DFT results

## In1 Ir1 Li1 Ta1 (space group #216)
SCAN results
mean atomic volume: 15.4 Å³/atom

## K2 Np1 Pd3 S6 (space group #69)
r²SCAN results
mean atomic volume: 24.1 Å³/atom

## antifluorite K2Se (space group Fm-3m)
r²SCAN0 results
mean atomic volume: 37.5 Å³/atom
observed: volume 37.69 Å³/atom (diffraction)

## YAuIn2 (space group I4/mmm)
r²SCAN results
mean atomic volume: 23.0 Å³/atom

## MgPb3S2Se2 (space group Pmm2)
PET-OMAD-S (machine-learned potential) results
mean atomic volume: 25.2 Å³/atom

## Se2 Si1 (space group #21)
optB88-vdW results
mean atomic volume: 26.1 Å³/atom
observed: Se2 Si1 (Ibam): volume 28.25 Å³/atom (diffraction)

## Bi3 Mn1 Pd12 (space group #123)
r²SCAN results
mean atomic volume: 16.6 Å³/atom

## Al1 Ca1 Si1 (space group #129)
N12 results
mean atomic volume: 19.9 Å³/atom

## SrAgCuGe2 (space group I-4m2)
r²SCAN results
mean atomic volume: 20.0 Å³/atom

## N2 Ti3 Zr1 (space group #38)
r²SCAN+SOC results
mean atomic volume: 13.2 Å³/atom

## Ga1 Ge3 Ni2 (space group #115)
r²SCAN results
mean atomic volume: 15.0 Å³/atom

## Mo1 O3 (space group #129)
GGA-PBEsol results
mean atomic volume: 14.0 Å³/atom
observed: Mo1 O3 (Pnma): volume 12.69 Å³/atom (diffraction)

## C1 Sc6 Si2 (space group #225)
r²SCAN results
mean atomic volume: 18.7 Å³/atom

## Fe1 Ni9 V2 (space group #123)
r²SCAN results
mean atomic volume: 10.9 Å³/atom

## MgV0.75Al1.25O4 (space group #141), disordered solid solution
r²SCAN+U results
mean atomic volume: 9.9 Å³/atom

## Al3 In9 Ru4 (space group #1)
GGA-PBEsol results
mean atomic volume: 20.6 Å³/atom

## ZrCo4Si2 (space group P42/mnm)
r²SCAN results
mean atomic volume: 12.6 Å³/atom

## Br8 K1 Os1 Tl2 (space group #10)
r²SCAN+rVV10 results
mean atomic volume: 32.7 Å³/atom

## Cu1 F12 K4 Mg3 (space group #229)
r²SCAN results
mean atomic volume: 12.8 Å³/atom

## Sc4AuCuAgCd (space group R-3m), 2 + 2 superlattice
SevenNet-0 (machine-learned potential) results
mean atomic volume: 20.0 Å³/atom

## Br3 Si1 (space group #148)
rev-vdW-DF2 results
remark: doubtful: two programs disagree under rev-vdW-DF2
mean atomic volume: 32.9 Å³/atom
observed: Br3 Si1 (C2/m): volume 33.76 Å³/atom (173 K, diffraction)

## Ag3 N1 O3 Se1 (space group #161)
r²SCAN results
mean atomic volume: 14.9 Å³/atom

## C4 Cr2 Mo1 Ta1 (space group #25), -1.5% strain applied along the [010] axis
GGA-PBEsol results
mean atomic volume: 9.4 Å³/atom

## La2Fe5Co12 (space group R-3m)
r²SCAN results
mean atomic volume: 13.5 Å³/atom

## BaSrCdP2 (space group Cmc21)
r²SCAN results
mean atomic volume: 28.7 Å³/atom

## Ge1 Nb1 Ni1 (space group #62)
PET-MAD-S 1.6 (machine-learned potential) results
mean atomic volume: 14.2 Å³/atom

## Cu5TaO6 (space group C2/c)
r²SCAN+U+rVV10 results
mean atomic volume: 11.8 Å³/atom

## Zr4Pt2N (space group Fd-3m)
r²SCAN+rVV10 results
mean atomic volume: 17.4 Å³/atom

## Cm6OsBr10 (space group #2)
r²SCAN+rVV10 results
mean atomic volume: 32.7 Å³/atom

## Ge5 Si6 Sn1 (space group #1)
GGA-PBEsol results
mean atomic volume: 19.6 Å³/atom

## Al2 Fe1 La6 (space group #189)
r²SCAN results
mean atomic volume: 30.5 Å³/atom

## MgHg4Se2Te3 (space group R3m)
r²SCAN results
mean atomic volume: 32.7 Å³/atom